DFT results

Formula & Symmetry & Functional & Result & expt. \\
\hline
orthorhombic ZnInPS & Pca2₁ & a calculation of effective masses (r2SCAN on HSE06's structure, without spin-orbit coupling) & mh* along the lightest direction 1.01 mₑ; effective hole mass mh* along the direction of largest mass 1.31 mₑ; splitting between the top two valence bands at the VBM 0.02 eV; closest approach in energy of the next band to the lowest conduction band in the vicinity of the CBM 0.44 eV; minimum VB1–VB2 splitting over states near the VBM 0.00 eV; larger of the average electron and hole effective masses in r2SCAN 1.12 mₑ & - \\
KBiS2 & R-3m & DFT-HSE06 & theoretical bandgap 2.10 eV & band gap = 1.55 eV (powder, diffuse reflectance) \\
KInS2 & R-3m & DFT-r2SCAN & theoretical EP at the smallest direct gap 0.00 eV; theoretical blueshift of the optical absorption onset from the electronic band gap 0.34 eV & - \\
rhombohedral Li₁₅Cu₈Si₈ & R3m & DFT-r2SCAN & calculated density 3.67 g/cm^3; E_compound − E_competing phases 13 meV per atom; E_coh per atom 3.24 eV atom⁻¹; electronic density of states at the Fermi level N(EF) 0.23 per eV per atom & - \\